Simulation summary

| compound | space group | case | theory | remark | result | measured |
|---|---|---|---|---|---|---|
| LiInP2Se6 | P-31c | - | HSE06 hybrid DFT | - | calculated smallest direct gap 2.20 eV | - |
| TaPb7Se2 | P3m1 | - | r2SCAN+rVV10 | - | total magnetic moment per atom 0.0 Bohr magnetons per atom | - |
| MgGeN2 | R-3m | ε_biax = +1.5% in the (0001) plane | GLLB-SC | doubtful | hole effective mass (harmonic mean over directions) 0.717 m₀ | - |
| Cs2CuP | Cmcm | - | DFT (PBE) | - | density ρ 4.39 g/cc; decomposition energy ΔEd (compound minus competing phases) -12 meV/atom; energy of cohesion 2.39 eV/atom | - |
| NaCl-type LuN | - | - | DFT (PBE) | - | V/N 13 Å3/atom | volume = 13.53 Å³/atom (diffraction) |
| TiFe2BeP | P4/nmm | without spin polarization | r2SCAN+rVV10 | - | formation energy per atom -0.4 eV/atom | - |
| spinel MgRh2O4 | - | temperature: 300 | r2SCAN meta-GGA | - | r2SCAN-BTE phonon thermal conductivity at 300 K, maximised over all directions 55.21 W/mK; directionally averaged lattice thermal conductivity κl at 300 K for a monoisotopic composition (Peierls–Boltzmann equation, r2SCAN) 56.13 W/mK; Γ_4ph/Γ_total of heat-carrying phonons at 300 K (r2SCAN, BTE) 3 %; mean free path above which phonons carry half of the heat at 300 K (Boltzmann transport, r²SCAN) 206.6 nm; r2SCAN isotope effect P = (κ_pure − κ_nat)/κ_nat on the lattice thermal conductivity at 300 K 1.7 % | - |
| K2NiP2 | Cmcm | - | r2SCAN+rVV10 | - | density ρ 2.77 g/cc; decomposition energy ΔEd (compound minus competing phases) -32 meV/atom; energy of cohesion 3.35 eV/atom | - |
| Al | Fm-3m | - | r2SCAN meta-GGA | - | density of states N(E) averaged over approximately EF ± 0.2 eV 0.349 states/eV per atom; average vF 15.40 10⁵ m/s; Drude ħω_p (rms average over x, y and z) 12.37 eV; ⟨ρλ⟩ (orientational average) 5.344 10⁻¹⁶ Ω m² | plasma energy = 12.5 eV (by fitting optical data), product of resistivity and mean free path = 7.6 10⁻¹⁶ Ω m² (single crystal, by Fuchs' model, residual resistivity against thickness) |
| trirutile Cr2MoO6 | - | - | r2SCAN+rVV10 | - | V/N 10 Å3/atom | - |
| wurtzite AlN | P6_3mc | ε_biax = +2% in the (0001) plane | LAK | - | hole effective mass (harmonic mean over directions) 0.696 m₀; strain energy 12.05 meV/atom; average in-plane stress (σxx + σyy)/2 (tensile > 0) 9.252 GPa | - |
| Np2Ir3In | P6_3/mmc | - | r2SCAN meta-GGA | - | site magnetic moment (max.) 3.54 Bohr magnetons; saturation magnetic polarisation Js 0.00 T; unsigned degree of spin polarisation at EF 0.0 %; min(E_non-FM) − EFM -10 meV per magnetic atom | - |